Crystal & Symmetry & Case & measured & Method & Remark & Formation energy [eV per atom] \\
\hline
Au5Ag & Cm & - & - & DFT-r2SCAN & - & 0.0 \\
MoC & F-43m & - & MoC (phase not stated): formation enthalpy -28.5 kJ/mol, or -0.148 eV/atom (298.15 K) & MACE-MPA-0 (machine-learned potential) & - & 0.4 \\
Bi2PdRuHf2 & I-42d & - & - & AM05 & doubtful: it includes the strain energy of another functional's geometry & -0.4 \\
GaCo2Ge & P4/mmm & - & - & DFT-r2SCAN & - & -0.1 \\
RhCoCsF6 & Imma & - & - & r2SCAN+U & - & -2.3 \\
Sc3GaN4 & Pmmm & - & - & DFT (LDA) & - & -1.8 \\
AuCuGe & P4/nmm & - & - & DFT-r2SCAN & - & 0.1 \\
Hf2NbTe3SSe2 & Cm & - & - & optB88-vdW & - & -1.0 \\
AgCs3S2 & R-3c & - & - & r2SCAN+rVV10 & - & -1.1 \\
TaSc4N5 & I4/m & - & - & DFT-r2SCAN & - & -2.0 \\
InAuNiY & F-43m & - & - & DFT-r2SCAN & - & -0.5 \\
Nb2HfON4 & Cmc21 & - & - & DFT-r2SCAN & - & -1.7 \\
PtFe & Amm2 & - & PtFe (P4/mmm): formation enthalpy -0.2384 eV/atom (high-temperature direct synthesis calorimetry) & optPBE-vdW & doubtful: it includes the strain energy of another functional's geometry & -0.1 \\
YPd2 & Fd-3m & - & - & DFT-r2SCAN & doubtful: two programs disagree under PBEsol & -0.8 \\
VNbZr2C2N2 & Pmm2 & 1/1 SL & - & TPSS & doubtful: it includes the strain energy of another functional's geometry & -1.0 \\
Ti2CoPd & P4/mmm & - & - & RPA@PBEsol & doubtful: it includes the strain energy of another functional's geometry & -0.4 \\